Computed values

1. ordered Sn0.25Ge0.75 in P-4m2, tetragonal, -0.5% equibiaxial strain in (001): hybrid DFT (HSE06) calculated VBM–CBM gap 0.0 eV
2. Mg5TiIn2 in Amm2, orthorhombic: DFT (r2SCAN) minimum Ti–In interatomic distance 3.02 Å, nearest-neighbour Mg–Mg distance 3.05 Å, minimum Mg–In interatomic distance 3.06 Å
3. barium chromate in Pnma, orthorhombic: r²SCAN+D4 lattice constant a 9.074 Å, cell length b 5.505 Å, lattice constant c 7.304 Å [measured: a = 9.117, b = 5.526, c = 7.335 Å (powder X-ray diffraction at ambient conditions, on the paper's own axes)]
4. Co in Fm-3m, (111) surface, 4.0 Å film: DFT-PBEsol E_vac − E_F 5.2 eV [measured: Co (fcc, Fm-3m): work function 5 eV]
5. ordered Mg0.5Hg0.5S in Cm, monoclinic: r²SCAN + SOC undoped thermopower at 900 K with ∇T along the direction of best electrical conduction -395 μV/K, thermopower S at 900 K (undoped, direction of second-highest electrical conductivity) -746 μV/K, intrinsic thermopower along the third most conductive direction at 900 K -725 μV/K
6. ZnIn8Bi2 in Immm, orthorhombic: DFT (r2SCAN) resistivity–mean free path product along the worst axis 15.9 ×10⁻¹⁶ Ω m²
7. I4/mmm Ca4Sb2O(001) on Pm-3m BaSnO3(100): r²SCAN+rVV10 with HSE06 band edges valence band lineup (Ca4Sb2O measured from BaSnO3) 3.72 eV, conduction band lineup (Ca4Sb2O measured from BaSnO3) 2.50 eV
8. C9H20Cl4N4O2Si in P2_1, monoclinic: r²SCAN+rVV10 electron occupation of the 2p subshell per nitrogen atom 3.1, occupied N 2p band center relative to the valence band maximum -4.33 eV, electron occupation of the 1s subshell per hydrogen atom 0.7, occupied H 1s band center relative to the valence band maximum -5.20 eV, electron occupation of the 3p subshell per silicon atom 1.3, occupied Si 3p band center relative to the valence band maximum -4.91 eV
9. Ti6Ga2C in P4/mmm, tetragonal: DFT-PBEsol average volume per atom 15 A^3/atom
10. IGZO in P2/m, monoclinic, lithium-vacancy pair (Li_Zn–V_In), ordered alloy structure: hybrid DFT (HSE06) (remark: Li_Zn–v_In(+1) can rearrange into a lower defect; the host may rearrange around Li_Zn–v_In(+1); a lower state of Li_Zn–v_In(+1) may be missing; Li_Zn–v_In can rearrange into a lower defect; the host may rearrange around v_In(0)) complex binding energy for Fermi level at the valence band maximum (positive if bound) 1.09 eV
11. Ba2ZnB6O12 in P-1, triclinic: DFT (r2SCAN) ion-clamped dielectric constant 2.76, phonon contribution to the static permittivity 4.25, refractive index 1.66, optical anisotropy Δn 0.115, sub-bandgap reflectance 0.062, electronic contribution to the polarizability 22.9 Å³ per formula unit
12. SrSb2S4 in P2_1/c, monoclinic: DFT (r2SCAN) r²SCAN energy gap without spin-orbit interaction 1.69 eV
13. BaMnCoP2 in I-4m2, tetragonal: DFT (r2SCAN) total magnetic moment per atom 0.4 μ_B/atom
14. ErPtAs in P6_3/mmc, hexagonal: DFT (r2SCAN) electron occupation of the 4p subshell per arsenic atom 3.8, occupied As 4p band centre relative to E_F -4.04 eV
15. CaMoB4 in P6/mmm: DFT (r2SCAN) ΔH_f -0.4 eV/atom
16. NbCoSi in F-43m, cubic, +4.5% strain applied along the [111] axis: DFT (r2SCAN) lowest zone-centre optic mode frequency (negative when imaginary) 260.1 1/cm, κ_l,avg (300 K) 29.63 W m⁻¹ K⁻¹, 300 K lattice thermal conductivity (LTC) transverse to the c axis 30.66 W m⁻¹ K⁻¹, c-axis lattice thermal conductivity at 300 K 27.59 W m⁻¹ K⁻¹, average κ_L at 300 K (isotopically pure) 29.77 W m⁻¹ K⁻¹
17. Ca2MgO3 in Immm, orthorhombic: DFT-PBEsol (remark: without LO-TO splitting) highest optical phonon frequency at Γ 466 1/cm
18. TaV in P6_3/mmc, hexagonal: DFT (r2SCAN) electron occupation of the 5d subshell per tantalum atom 4.1, occupied Ta 5d band centre relative to E_F -1.67 eV, electron occupation of the 3d subshell per vanadium atom 3.9, occupied V 3d band centre relative to E_F -1.34 eV
19. Pb2FeAsO6 in Fm-3m: hybrid DFT (HSE06) (remark: not the ground state; doubtful: it includes the strain energy of another functional's geometry) ΔH_f -1.3 eV/atom
20. CaSnF4 in P4/nmm, tetragonal: hybrid DFT (HSE06) calculated VBM–CBM gap 4.5 eV
21. LaZnGa6 in P4/mmm, tetragonal: DFT (r2SCAN) median phonon energy weighted by contribution to the resistivity at 77 K 8.0 meV
22. ZrVP in Pnma, orthorhombic: DFT (r2SCAN) calculated VBM–CBM gap 0.0 eV
23. Ca3BN3 in P6_3/m, hexagonal: DFT (r2SCAN) electron band mass 0.43 mₑ
24. K2AlF5·H2O in Cmcm, orthorhombic: DFT (r2SCAN) magnitude of e²qQ/h at the Al site 9.76 MHz, highest Al NQR frequency 2.90 MHz, zz component of the O electric-field-gradient tensor in its principal axis system -13.6 ×10²¹ V/m², asymmetry parameter of the electric field gradient at O 0.88, magnitude of e²qQ/h at the O site 8.43 MHz, highest O NQR frequency 2.27 MHz
25. Cu2ZnHfS4 in I-42m, tetragonal, evaluated at temperature T = 300 K: DFT (r2SCAN) 50% thermal conductivity accumulation frequency at 100 nm grain size 45 1/cm, 90% thermal conductivity accumulation frequency at 100 nm grain size 88 1/cm
26. Mg3Pd12In in P4/mmm, tetragonal: DFT (r2SCAN) Pd 4d PDOS at E_F (states/eV/Pd atom) 0.93, In 5s PDOS at E_F (states/eV/In atom) 0.21, In 5p PDOS at E_F (states/eV/In atom) 0.17
27. ordered Si0.5Ge0.5O2 in I-4m2, tetragonal: DD-r²SCANH calculated VBM–CBM gap 7.3 eV
28. Ti2W3CN4 in P3m1, trigonal: DFT-PBEsol density of states within about 0.2 eV of the Fermi energy 0.392 states/eV per atom, Hill-averaged shear modulus G_H 229.9 GPa, E_VRH 565.8 GPa, second-order elastic constant C11 665.1 GPa, second-order elastic constant C12 195.4 GPa, second-order elastic constant C13 157.2 GPa
29. Ba3InAlSn2 in Imm2: DFT (r2SCAN) zz component of the In electric-field-gradient tensor in its principal axis system -7.02 ×10²¹ V/m², asymmetry parameter of the electric field gradient at In 0.03, magnitude of e²qQ/h at the In site 131 MHz, highest In NQR frequency 21.8 MHz, zz component of the Al electric-field-gradient tensor in its principal axis system -0.81 ×10²¹ V/m², asymmetry parameter of the electric field gradient at Al 0.16
30. C6H10 in P-1, triclinic: r²SCAN+rVV10 E_above_hull 98 meV per atom, cohesive energy 4.45 eV/atom, D_calc 1.14 g/cm3
31. NaCeTi2O6 in Pmn2_1, orthorhombic: r²SCAN+U largest sphere-integrated spin magnetic moment 0.89 Bohr magnetons, splitting between spin-up and spin-down bands averaged over the top 1 eV of filled states 0.001 eV, average spin splitting in the lowest 1 eV of unoccupied states 0.009 eV, energy of the lowest competing magnetic order relative to the lowest altermagnetic order -0.1 meV per magnetic atom
32. Tl2Ag2NpSe4 in C2/m, monoclinic: r²SCAN+rVV10 largest sphere-integrated spin magnetic moment 3.12 Bohr magnetons